Calculated properties

Calculations on MgTe (F-43m) with B3LYP yield a calculated Eg (direct) of 3.715 eV. In the lab, it shows a band gap of 3.5 eV (quoted in the Experimental column of Table 1). Calculations on BaHBrCl (Pm, #6) with GW (G0W0@HSE06) yield a calculated electronic band gap of 7.73 eV. With DFT-HSE06, we obtain for SrHfTeO6 (P312, #149) a calculated electronic band gap of 4.72 eV. With r2SCAN with spin–orbit coupling, we obtain for holes in ZnGeAsP (Cc, #9) a (PF/τ)_max (300 K) of 11 ×10¹⁰ W/(m K² s), a (PF/τ)_max (600 K) of 36 ×10¹⁰ W/(m K² s) and a (PF/τ)_max (900 K) of 68 ×10¹⁰ W/(m K² s). Calculations on Y3NiGa3Sn2 (P-62m, #189) with DFT-r2SCAN yield a L* value of 78, a CIELAB a* (+ red, − green) of 0.00, a b* (CIELAB color) of 1 and a CIE 1976 a,b chroma of 1. Calculations on Y2CoNiZn (Imm2) with DFT-r2SCAN yield an average volume of yttrium atoms by Bader partitioning of 16.2 Å³, an average volume of cobalt atoms by Bader partitioning of 20.1 Å³, an average volume of nickel atoms by Bader partitioning of 19.8 Å³ and an average volume of zinc atoms by Bader partitioning of 19.6 Å³. Calculations on a sheet of NiO2 (bilayer, parallel stacking, O above subsurface O) with HSE06+D3 yield an ionisation energy of 9.68 eV. With r2SCAN+rVV10, we obtain for a neutral Sb monovacancy in ordered Sb2Se0.75S2.25 (P-1, #2) (Sb-rich regime) a formation enthalpy of 2.22 eV. With DFT-r2SCAN, we obtain for TaMo2 (I4/mmm, #139) a density of 12.64 g/cm^3, an energy above the convex hull of competing phases of -7 meV atom⁻¹, a crystal binding energy relative to isolated atoms of 6.59 eV/atom and a Fermi-level density of states of 0.37 per eV per atom. With DFT-r2SCAN, we obtain for La3MnFeS7 (P6_3, #173) (at T = 300 K) an intragrain lattice thermal conductivity along a for a grain size of 100 nm of 1.0 W m-1 K-1, a grain-interior phonon thermal conductivity parallel to b at 100 nm grain size of 1.0 W m-1 K-1 and a lattice thermal conductivity along the c axis within a single 100 nm grain of 1.5 W m-1 K-1. Calculations on ordered InAs0.25P0.75 (Cm, #8) (with the lattice vectors of In4SbP3) with DFT-PBEsol (remark: doubtful: the gap is so narrow that the bands may be crossed or inverted) yield a calculated Eg (direct) of 0.057 eV. Calculations on Zr6RhAl2 (P-62m) with DFT-r2SCAN yield a ⟨ε2^inter⟩ (800–2500 nm) of 30. With DFT-r2SCAN, we obtain for Rb2Zn3RuF12 (R-3m, #166) an average electron effective mass of 34.00 m_0. With DFT-HSE06, we obtain for Nb2NiAl8 (P4/mmm, #123) a lowest zone-center optical phonon frequency (negative if imaginary) of 119.1 cm-1. With r2SCAN+rVV10, we obtain for PmCl2F (R3m, #160) a ΔEf of -3.32 eV/atom. Calculations on MgRuNbO6 (P42nm) with DFT-r2SCAN yield a magnitude of e²qQ/h at the Ru site of 17.0 MHz, a highest-frequency Ru NQR line of 4.68 MHz, a zz component of the Nb electric-field-gradient tensor in its principal axis system of -2.24 ×10²¹ V/m², an electric field gradient asymmetry η at the niobium nucleus of 0.57, a magnitude of e²qQ/h at the Nb site of 17.3 MHz and a highest-frequency Nb NQR line of 2.81 MHz. With DFT-r2SCAN, we obtain for MgPt4 (Imma, #74) a plasma frequency of 5.07 eV, a √⟨v_F²⟩ of 5.01 ×10⁵ m/s, a ρ·λ of 10.8 ×10⁻¹⁶ Ω m², a minimum plasma frequency of 3.84 eV, a largest intraband plasma frequency of 6.08 eV and a product of resistivity and electron mean free path along the most favourable axis of 8.58 ×10⁻¹⁶ Ω m². Calculations on CaBi2TiO6 (R3) with DFT-r2SCAN yield a Fröhlich polaron coupling constant for holes of 5.45, a hole polaron binding energy of 352 meV and an effective LO phonon energy ħω_LO of 59 meV. Calculations on a Se monovacancy in Li2CdGeSe4 (I-42m, #121) with the study of a defect in HSE06 (with r2SCAN+rVV10's lattice and size correction) yield a depth of the defect donor level from the conduction band edge (HSE06 hybrid functional) of 1.44 eV and a depth of the deepest anion vacancy level from the nearest band edge (HSE06) of 1.03 eV. Calculations on Pd2Cu7AlSn2 (Imm2, #44) with DFT-PBEsol yield an atomic volume of 13.7 Å3/atom. With DFT-r2SCAN, we obtain for the (111) surface of DyPd2Sn (Fm-3m) (ending in Pd over Sn and, on the other side, ending in Dy over Pd) an average surface energy of the two slab faces of 1.33 J/m^2 and a directionally averaged mean tensile surface stress f of 2.9 N/m. Calculations on NiRhNbO6 (P4_2nm, #102) with r2SCAN+U shifted to the HSE06 gap yield a calculated offset of the absorption onset above the band gap of 0.00 eV, a direct absorption onset at α = 10 μm⁻¹ of 1.19 eV, an α_dir(589 nm) of 45 per μm and an ideal solar cell efficiency for a 0.5 μm thick absorber with direct absorption only of 33.4 %. Calculations on a sheet of CoSe (bilayer, one layer rotated by 180°, Se directly above Co) with r2SCAN+rVV10 yield a density of states N(E) averaged over approximately EF ± 0.2 eV of 0.826 states/eV per atom and a binding energy per unit area between the two layers of 0.364 J/m^2. With DFT-r2SCAN, we obtain for Sc2ZrPd4Ge4 (Immm, #71) an interband part of Im ε(ω) at a photon energy of 3 eV of 15 and an interband part of Im ε(ω) at a photon energy of 5 eV of 7.9. With DFT-r2SCAN, we obtain for Zr4CoAl (I422, #97) a site-projected magnetic moment of Zr of -0.09 Bohr magnetons and a site-projected magnetic moment of Co of 1.15 Bohr magnetons. Calculations on In2UO6 (Pbcn) with r2SCAN+rVV10 yield a density of 7.90 g/cm^3 and a crystal binding energy relative to isolated atoms of 5.65 eV/atom. With MACE-MPA-0 (machine-learned potential), we obtain for NiZn2Al6 (P-62m, #189) a ΔEf of -0.14 eV/atom. Calculations on ordered Ba0.8Sr0.2F2 (I4/m, #87) with DFT-r2SCAN yield a maximum phonon frequency of 349 cm-1, a highest Γ-point LO phonon wavenumber of 349 cm-1, a DOS-weighted average phonon frequency ωav of 187 cm-1, a ΘD from the first moment of the phonon DOS of 359 K, a width of the largest phonon bandgap of 34 cm-1 and a ZPVE of 34.8 meV atom⁻¹. With r2SCAN+rVV10, we obtain for YInSe2 (R3m, #160) an Y RMS displacement per axis at 298 K of 0.108 Å, an In RMS displacement per axis at 298 K of 0.222 Å and a Se RMS displacement per axis at 298 K of 0.107 Å. Calculations on La3Zn (Immm, #71) with DFT-r2SCAN yield an unscreened Drude plasma energy of 3.65 eV, a smallest principal Drude plasma energy ħω_p of 3.59 eV, a lowest-energy plasmon of 10.93 eV, a −ε′/ε″ (633 nm) of 0.51, a fraction of incident sunlight absorbed by an opaque specimen of 33 % and a T_lum (film thickness 10 nm) of 20 %. Calculations on Al5NPAs3 (R3m, #160) (under an applied pressure of 6 GPa) with DFT-HSE06 yield a relative volume variation of -5.814 %. Calculations on La5Ni2Au (I4/mcm, #140) with DFT-r2SCAN yield a N(EF) with SOC of 0.91 per eV per atom.